Calculated properties

Fe3RhO6 [R3] was studied in r2SCAN, where its volume equals 10.2 Å³ per atom.

Zn2SeBr2 [Cmc21] was studied in HSE06+D3, where its volume equals 26.0 Å³ per atom.

Within r2SCAN, CaNiAl4Si2 [P-3m1] is found to have a volume of 18.8 Å³ per atom.

Within r2SCAN, TaCoP [Pnma] is found to have a volume of 12.5 Å³ per atom.

Within r2SCAN, PtAlSi [F-43m] is found to have a volume of 16.2 Å³ per atom.

Cu2Bi2Te [P-3m1] was studied in r2SCAN, where its volume equals 27.7 Å³ per atom.

Within PBEsol, TiAl [Pnma] is found to have a volume of 15.8 Å³ per atom.

Within r2SCAN, DyLuS3 [R32] is found to have a volume of 24.6 Å³ per atom.

Within r²SCAN+U, Na7Mn2Cl8F3 [R-3m] is found to have a volume of 20.4 Å³ per atom.

When LiLaTiO4 (P4/nmm) is measured, the volume is 12.28 Å³/atom (diffraction). LiLaTiO4 [I4mm] was studied in HSE06, where its volume equals 12.6 Å³ per atom.

Sc2TiZnN [P4/mmm] was studied in r2SCAN, where its volume equals 15.7 Å³ per atom.

Within LDA, TiSiC2 [P-4m2] (-2% biaxial strain in the (110) plane) is found to have a volume of 11.2 Å³ per atom.

In experiments on InAs (F-43m), the volume is 27.79 Å³/atom (diffraction). Within PBEsol, zinc-blende InAs [F-43m] is found to have a volume of 28.2 Å³ per atom.

As measured, YIn3 (Pm-3m) at ambient pressure has a volume of 24.33 Å³/atom (diffraction). Within PBE, L12 YIn3 (at 6 GPa) is found to have a volume of 23.0 Å³ per atom.

SrLa [P4/mmm] was studied in LDA, where its volume equals 39.0 Å³ per atom.

PbHfO2S [P4/mmm] (at 12 GPa) was studied in PET-OMat-S (machine-learned potential), where its volume equals 16.2 Å³ per atom.

Within r2SCAN, Ra2Pd2AuTl [Cm] is found to have a volume of 29.0 Å³ per atom.

Within r2SCAN, Mn2Ni4CuAl [I4/mmm] is found to have a volume of 11.8 Å³ per atom.

MgGa8 [I4/mmm] was studied in r2SCAN, where its volume equals 17.9 Å³ per atom.

When YAg (Pm-3m) is measured, the volume is 23.52 Å³/atom (diffraction). Within PBEsol, CsCl-type YAg is found to have a volume of 23.0 Å³ per atom.

Rb2Be2O3 [Immm] was studied in r²SCAN+rVV10, where its volume equals 19.0 Å³ per atom.

When unstrained Sb (R-3m) is measured, the volume is 29.96 Å³/atom (4 K, diffraction). A7 Sb ((10-10) in-plane biaxial strain of +1%) was studied in PET-OMAD-S (machine-learned potential), where its volume equals 30.2 Å³ per atom.

Y5GaAl2Si7 [P-6m2] was studied in r2SCAN, where its volume equals 19.6 Å³ per atom.

Within r2SCAN, MnFe3Si2 [P-3m1] is found to have a volume of 10.6 Å³ per atom.

UTc2Sn [Fm-3m] was studied in r2SCAN, where its volume equals 18.2 Å³ per atom.

Within r2SCAN, MgIrB [P6222] is found to have a volume of 12.9 Å³ per atom.

Within PBE+D3(BJ), HfSSe [P3m1] is found to have a volume of 22.9 Å³ per atom.

Within PET-MAD-S 1.6 (machine-learned potential), Ti2PtAl [P3m1] is found to have a volume of 16.0 Å³ per atom.

Cs2TlInCl6 [Fm-3m] was studied in r²SCAN+rVV10, where its volume equals 33.1 Å³ per atom.

When BaSe (Fm-3m) is measured, the volume is 35.94 Å³/atom (diffraction). Within vdW-DF2, rock-salt BaSe [Fm-3m] is found to have a volume of 39.4 Å³ per atom.

CaHfN2 [P4/nmm] was studied in HSE06, where its volume equals 15.7 Å³ per atom.

NaEuMo2O8 [I-4] was studied in r2SCAN, where its volume equals 12.9 Å³ per atom.